First-principles data

With r2SCAN+U, we obtain for NaCuNiF6 (Pc, No. 7) an atomic volume of 11.7 Å³ per atom.
Experiment gives LuH2 (Fm-3m) a volume of 10.62 Å³/atom (diffraction). Calculations on cubic lutetium dihydride with DFT-LDA yield an atomic volume of 9.9 Å³ per atom.
Calculations on CaNiCuP2 (I-4m2, No. 119) with r2SCAN meta-GGA yield an atomic volume of 14.6 Å³ per atom.
Experimentally, Ti3Al (P63/mmc) at ambient pressure has a volume of 16.72 Å³/atom (300 K, diffraction). Calculations on D019 trititanium aluminide (pressure: 4.5 GPa) with PET-OMAD-S (machine-learned potential) yield an atomic volume of 15.5 Å³ per atom.
Experimentally, unstrained AgCd (Pm-3m) has a volume of 18.46 Å³/atom (diffraction). Calculations on AgCd (Pm-3m) (-1.2% uniaxial strain along [111]) with DFT-LDA yield an atomic volume of 17.0 Å³ per atom.
In the lab, LaH2 (Fm-3m) shows a volume of 15.09 Å³/atom (diffraction). With DFT-LDA, we obtain for fluorite-type LaH2 (Fm-3m) an atomic volume of 14.3 Å³ per atom.
With HSE06 hybrid DFT, we obtain for Li3SbS3 (lithium thioantimonate(III)) (R3m, No. 160) an atomic volume of 19.8 Å³ per atom.
As measured, TiNiSi (Pnma) has a volume of 13.19 Å³/atom (diffraction). Calculations on TiNiSi (F-43m) with DFT (PBEsol) yield an atomic volume of 14.0 Å³ per atom.